6H-SiC: calculated and measured properties

Cohesive energy. Calculations give 6.41 eV/atom with GGA-PBE, 6.59 eV/atom with r2SCAN+rVV10 and 6.44 eV/atom with r²SCAN. Measurements give 6.34 eV per atom (6H) and 1238.6 kJ/mol, or 6.4185 eV per atom (6H, 298 K, enthalpy of atomisation from thermochemical data).

Entropy at 300 K. Calculations give 17.51 J/(K mol SiC) with PET-OMAD-S (machine-learned potential) and 17.33 J/(K mol SiC) with GGA-PBEsol. Measurements give 16.5 J/(mol K) (standard entropy, 6-layer polytype, 298.15 K, evaluated compilation) and 16.485 J/(mol K) (standard entropy, alpha (6H), 298.15 K, low-temperature calorimetry).

Density. Calculations give 3.18 g/cm³ with optB86b-vdW, 3.24 g/cm³ with HSE, 3.172 g/cm³ with GGA-PBE, 3.216 g/cm³ with GGA-PBEsol, 3.187 g/cm³ with rev-vdW-DF2, 3.23 g/cm³ with r2SCAN+rVV10, 3.31 g/cm³ with HSE06+D3, 3.22 g/cm³ with r²SCAN, 3.239 g/cm³ with PBE+D3(BJ) and 3.14 g/cm³ with rVV10. Experiment gives 3.2 g/cm³ (α (6H)) and 3.21 g/cm³ (6H).